* BaLuCuSe2S (Cmcm): r2SCAN mean Bader basin volume (Ba) 26.1 Å³, mean Bader basin volume (Lu) 14.0 Å³, mean Bader basin volume (Cu) 13.8 Å³, mean Bader basin volume (Se) 32.2 Å³, mean Bader basin volume (S) 25.7 Å³
* triclinic ZnAu2(CN)8·8H2O (P-1, #2), electrons: r2SCAN+SOC Seebeck coefficient at 600 K (doping 1e+18 per cm³) -698 μV/K, Seebeck coefficient at 600 K (doping 1e+19 per cm³) -500 μV/K, Seebeck coefficient at 600 K (doping 1e+20 per cm³) -301 μV/K, Seebeck coefficient at 600 K (doping 1e+21 per cm³) -99 μV/K
* trigonal KGaBiH (P3m1, #156): r2SCAN+rVV10 band centre from the valence band top (filled shells, Bi 6s) -10.52 eV, electrons per atom (filled shells, Bi 6p) 3.6, band centre from the valence band top (filled shells, Bi 6p) -1.89 eV, electrons per atom (filled shells, H 1s) 1.2, band centre from the valence band top (filled shells, H 1s) -4.57 eV
* Ti5NbMo4Co2 (I4/mmm): r2SCAN+rVV10 magnetic moment 0.06 μB/atom
* trigonal SrMgCu2Ge2 (P-3m1, #164): r2SCAN resistivity at 300 K 19.7 μΩ cm
* tetragonal Cd5OS4 (I-4m2, #119), Co replacing Cd, at (0, 0, 0.22), Wyckoff 4e, for the growth condition that minimizes the defect's E_f: r2SCAN with HSE06 band edges (remark: further charges may be stable) formation energy with Fermi level at valence band top (charge +3) 0.39 eV, formation energy with Fermi level at valence band top (charge +2) -0.49 eV, formation energy with Fermi level at valence band top (charge +1) -0.51 eV, formation energy with Fermi level at valence band top (charge 0) 0.45 eV
* monoclinic SrNb2O6 (P2_1/c, #14): r2SCANh theoretical least direct gap 4.39 eV, theoretical band gap with spin-orbit coupling 4.39 eV, density 5.17 g/cm³, energy above competing phases -33 meV/atom [expt.: band gap = 4.18 eV (powder, UV-vis diffuse reflectance absorption edge), density = 5.11 g/cm³ (monoclinic, 298 K)]
* LaSc2Ir2 (I4/mmm): r2SCAN unscreened plasma energy of free electrons 3.52 eV, least unscreened plasma energy over polarisations 3.40 eV, lowest plasmon 11.30 eV, sunlight absorbed by an opaque piece 46 %, daylight through a 10 nm film 26 %, width of hyperbolic range 0.00 eV